First-principles data

When Y2Sc2Pb2C [I4/mmm] (species: O2) is calculated with r2SCAN meta-GGA, the energy liberated on incorporation of O2 is 10.91 eV per molecule and the first-step O2 uptake by mass is 6.9 %.
We ran r2SCAN meta-GGA on hexagonal SrGa2 [P6/mmm, No. 191] and found that its ρ_calc is 4.892 g/cm^3, its average nearest-neighbor distance is 2.812 Å, its lattice parameter along the a axis is 4.318 Å, its lattice parameter c is 4.774 Å and its mean Sr-site bond distance (CN = 12) is 3.451 Å. In the lab, it shows a = 4.344, c = 4.732 Å (AlB2 type).
We ran HSE06 hybrid DFT on triclinic LiZnHB2O5 [P1, No. 1] and found that its calculated Eg is 5.99 eV.
When tetragonal Be(BF4)2 [P-4, No. 81] is calculated with DD-r2SCANH, the difference between the lowest direct and fundamental band gaps (E_dir − Eg) in DD-r2SCANH is 0.06 eV.
We ran r2SCAN with the coupling to phonons on C54 TiGe2 and found that its r2SCAN Sommerfeld coefficient is 2.96 mJ/(mol K²).
When tetragonal PbTiO3 (under biaxial strain of -1.2% in the (100) plane) is calculated with GW (G0W0@PBE), the calculated Eg (direct) is 4.343 eV.
When tetragonal LaMgAl2 [I41/amd, No. 141] is calculated with r2SCAN meta-GGA, the ΔEf is -0.38 eV atom⁻¹.
When LiNbO3-type MnTiO3 is calculated with a switching path (energies and Berry phases in r2SCAN+rVV10), the theoretical polarization switching field is 11.0 MV/cm.
When orthorhombic NaClO4 [Cmcm] is calculated with r2SCAN meta-GGA, the average volume per atom is 13.2 Å³ per atom. As measured, it has a volume of 13.58 Å³/atom (diffraction).
We ran HSE06 hybrid DFT on trigonal KY(SO4)2 [P-3m1, No. 164] and found that its average volume per atom is 16.9 Å³ per atom.
When orthorhombic K6PdTe2 [Immm, No. 71] is calculated with r2SCAN+rVV10, the static relative permittivity is 6.5.
When SrAl2Se4 [Cccm] is calculated with r2SCAN+U ΔSCF, scaled to measurement, the estimated lowest Eu²⁺ 4f→5d absorption energy is 2.87 eV.